When Li4CrF7 [F-43m] is calculated with r2SCAN+U, the total magnetic moment per atom is 0.25 Bohr magnetons per atom.
We ran DFT (LDA) on Co5Ni [Cmmm] (+1.6% uniaxial strain along [100], other dimensions held) and found that its total magnetic moment per atom is 1.45 Bohr magnetons per atom.
When LiFePO4 (Pnma) is measured, the saturation moment per atom is 0.6286 μB (orthorhombic olivine, single crystal, in a saturating field, 5 K, pulsed-field magnetization). We ran vdW-DF-cx on lithium ferrophosphate [Pnma] (remark: in its own antiferromagnetic order) and found that its total magnetic moment per atom is 0.00 Bohr magnetons per atom.
When FeRh2In [P4/mmm] (P4/mmm order with 67% unlike pairs) is calculated with DFT-PBEsol, the total magnetic moment per atom is 1.04 Bohr magnetons per atom.
When RaNp2F11 [Ibam] is calculated with r2SCAN+U, the total magnetic moment per atom is 0.36 Bohr magnetons per atom.
When titanium(III) oxyfluoride [Pmmn] is calculated with r2SCAN+U+rVV10, the total magnetic moment per atom is 0.00 Bohr magnetons per atom.
We ran DFT-r2SCAN on Sc3MnAl3Si2 [P-62m] and found that its total magnetic moment per atom is 0.00 Bohr magnetons per atom.
We ran r2SCAN+rVV10 on LaMgSb2 [P4/nmm] and found that its total magnetic moment per atom is 0.10 Bohr magnetons per atom.